| formula | symmetry | system | theory | remark | highest zone-center phonon [cm-1] | expt. |
|---|---|---|---|---|---|---|
| La4Hg3Zn | P4/mmm | at 8 GPa | MACE-MPA-0 (machine-learned potential) | without LO-TO splitting | 144 | - |
| KNaSn2Bi2 | P4mm | - | hybrid DFT (HSE06) | without LO-TO splitting | 129 | - |
| ilmenite-type LiNbO3 | - | +2% (11-20) biaxial strain, out-of-plane dimension fixed | DFT (r2SCAN) | without LO-TO splitting | 781 | unstrained LiNbO3 (R-3): highest zone-centre phonon 738 cm⁻¹ (powder, Raman scattering) |
| HfPdAl2 | P4/mmm | - | SevenNet-0 (machine-learned potential) | without LO-TO splitting | 277 | - |
| Ge5F12 | P2_1/c | - | r²SCAN+rVV10 | without LO-TO splitting | 679 | - |
| RhSn2 | Fm-3m | under biaxial strain of +2% in the (001) plane | N12 | without LO-TO splitting | 157 | - |
| PbCl2-type CaF2 | - | - | DFT-PBEsol | without LO-TO splitting | 418 | CaF2 (fluorite, Fm-3m): highest zone-centre phonon 323 cm⁻¹ (single crystal, 300 K, Raman spectroscopy) |
| MnS3O9 | Cc | - | r²SCAN+U | without LO-TO splitting | 1355 | - |
| tetragonal BaNi2P4 | - | - | DFT (r2SCAN) | without LO-TO splitting | 455 | - |
| VNi | P2_1/m | -1.6% [010] uniaxial strain | hybrid DFT (HSE06) | without LO-TO splitting | 320 | - |
| Ni3ZnAl2 | P4/mmm | - | PET-OMat-S (machine-learned potential) | without LO-TO splitting | 335 | - |
| SnGe2N4 | Imma | under biaxial strain of +1% in the (010) plane | DFT-PBEsol | without LO-TO splitting | 753 | - |